Calculated properties

Crystal  Space group  System  Functional  Remark  Result  measured
LN  P4mm  -  r²SCAN  -  computed bandgap energy 2.44 eV  LiNbO3 (R3c): optical gap = 3.83 eV (optical absorption)
Ag2InBS4  I-4  Si replacing B (Si_B), defect formation energy minimized over growth conditions  r2SCAN with HSE06 band edges  further charges may be stable  formation energy E_f of the defect with charge +1 for a Fermi level at the top of the valence band -0.61 eV  -
Sr5(BO3)3Br  C2221  -  r²SCAN  -  ΔH_f -3.04 eV/atom  -
CuAg8  I4/mmm  -  r²SCAN  -  CIE L* 97; CIE a* -2; colour coordinate b* 11; colour coordinate C* (CIELAB) 11  -
HfZr3Co4  Pmmm  -  r²SCAN  -  cell volume per atom 16.4 A^3/atom  -
TiSi3C4  Pmm2  -  SevenNet-l3i5 (machine-learned potential)  -  lowest zone-centre optic mode frequency (negative when imaginary) 162.3 cm^-1  -
CaLaCoNbO6  Pc  -  r2SCAN+U  -  electron effective mass along [010] 3.9 m0; conduction-band effective mass at 19° from the normal to the (001) plane 26 m0; m_e* (19° from [100]) 30 m0  -
ordered AlP0.4As0.6  I-4m2  -  PBEsol  -  C13 59.05 GPa; C33 114.4 GPa; C44 54.17 GPa; Poisson's ratio ν_H in the Hill approximation 0.272; theoretical Vickers hardness (H_v, empirical model) 6.318 GPa; longitudinal sound speed in the polycrystalline material 6.469 km s⁻¹  -
ScNi9Ge2  P4/mmm  -  r²SCAN  -  ΔH_f -0.28 eV/atom  -
Rb3Mg2Br2Cl5  I4/mmm  -  r2SCAN+rVV10  -  ΔE_hull 0.0 meV per atom; cohesive energy E_c 3.51 eV/atom; mass density 3.21 g/cm3  -
8H-carborundum  P63mc  H at an interstitial site (H_i), defect formation energy minimized over growth conditions  r2SCAN with HSE06 band edges  -  defect formation energy at mid-gap 2.62 eV  -
C12H8Cl2N2  P21/c  -  r2SCAN+rVV10  -  C11 28.7 GPa; C12 5.9 GPa; C13 6.2 GPa; C22 17.0 GPa; C23 8.4 GPa; C33 21.2 GPa  -
YCu2Al  R-3m  -  MS-B86bl  doubtful: it includes the strain energy of another functional's geometry  ΔH_f -0.38 eV/atom  -
Y2CoAu  P4/mmm  -  r²SCAN  -  electron occupation of the 4d subshell per yttrium atom 2.2; band center ε_4d − E_F of occupied Y states -2.06 eV; electron occupation of the 3d subshell per cobalt atom 7.8; band center ε_3d − E_F of occupied Co states -1.93 eV; electron occupation of the 5d subshell per gold atom 9.6; band center ε_5d − E_F of occupied Au states -5.06 eV  -
La8As3PS4  R-3m  -  r2SCAN+rVV10  -  worst-axis resistivity scaling figure of merit ρ_0 × λ 22.9 ×10⁻¹⁶ Ω m²  -
LiSbTeO6  P-31c  -  r²SCAN  -  effective mass of electrons in the (001) plane 0.40 m0; m_e* along c 0.64 m0  -
α-NiMoO4  C2/m  +2.4% biaxial strain in the (100) plane  HSE06  -  cell volume per atom 12.5 A^3/atom  -
CaRuSb  P4/nmm  -  r²SCAN  metallic, and in good metals electrons carry most of the heat  B/G 1.83; longitudinal sound velocity 4.48 km s⁻¹; transverse sound velocity 2.52 km s⁻¹; average elastic wave velocity v_m 2.81 km s⁻¹; θ_D 294 K; amorphous limit of the lattice thermal conductivity 0.66 W/(m K)  -
Sc6SnGe2Te3  C2/m  -  r²SCAN  -  C46 -7.6 GPa  -
MgZrCl6  P-31c  at T = 300 K  r2SCAN+rVV10  -  median phonon group velocity (heat-carrying modes, minimum-κ direction) 1.4 km s⁻¹; median relaxation time of heat-carrying phonons along the lowest-κ direction 9.5 ps  -
ordered MgSi0.5Ge0.5Sb2  I-4  -  AM05  without LO-TO splitting  top zone-centre optical mode 329 cm^-1  -
BaSn2  Fd-3m  -  r²SCAN  -  volume-normalised absorption cross-section of a small spherical particle in water over 400–700 nm 22 μm²/μm³; volume-normalised absorption cross-section of a small spherical particle in water over 700–1350 nm 3.7 μm²/μm³  -
CsLi2P  R-3m  -  r2SCAN+rVV10  -  electron DOS effective mass 0.32 m0; effective DOS N_c (T = 300 K) 4.5e+18 cm^-3; energy offset of the second conduction band from the first 2.59 eV; hole eff. mass 0.69 m0; effective hole mass for density of states calculations 1.8 m0; valence band effective density of states N_v at room temperature 6e+19 cm^-3  -
Li2Tl2NpSe4  C2/m  -  r2SCAN+rVV10  -  Np-projected spin moment magnitude from a calculation with spin-orbit coupling 2.89 μB  -
CuNbO3(110) with a MgO(100) overlayer  -  -  r2SCAN+rVV10  -  ideal work of separation 0.82 J m⁻²; minimum atom–atom distance between film and substrate 2.17 Å; dipole-induced potential shift at the interface -1.66 eV  -
LiSrTiF6  Cc  -  r2SCAN+U  -  local magnetic moment on Ti 0.71 μB  -
MgCd4Te5  I-4m2  Mg vacancy  r2SCAN+rVV10 with HSE06 band edges  further charges may be stable  transition level ε(0/2+) measured from the VBM 0.19 eV; transition level ε(0/2+) measured down from the CBM 1.67 eV; transition level ε(2−/−) measured from the VBM 0.74 eV; transition level ε(2−/−) measured down from the CBM 1.12 eV  -
Na2LiOCl  P4/mmm  -  LDA  -  cell volume per atom 14.8 A^3/atom  -
C24H22CuN4O8  P-1  -  r2SCAN+rVV10  -  EFG tensor eigenvalue V_zz for Cu 4.81 ×10²¹ V/m²; Cu-site field-gradient asymmetry parameter 0.60; magnitude of the Cu quadrupole coupling constant 25.6 MHz; highest NQR transition frequency for Cu 13.5 MHz  -
Hf2MoIr  Fm-3m  -  r²SCAN  -  CIE L* 76; CIE a* 3; colour coordinate b* 2; colour coordinate C* (CIELAB) 4  -
Pb2TiVO6  I4mm  -  r2SCAN+U  -  net spin moment 0.00 μB per atom  -
monoclinic MoO2(10-1)/SnS(100) interface  -  -  r2SCAN+rVV10 with HSE06 band edges  this method failed a lab check: a barrier's change between two metals on one substrate  Schottky barrier Φ_n 1.22 eV; Schottky barrier Φ_p 0.0124 eV  -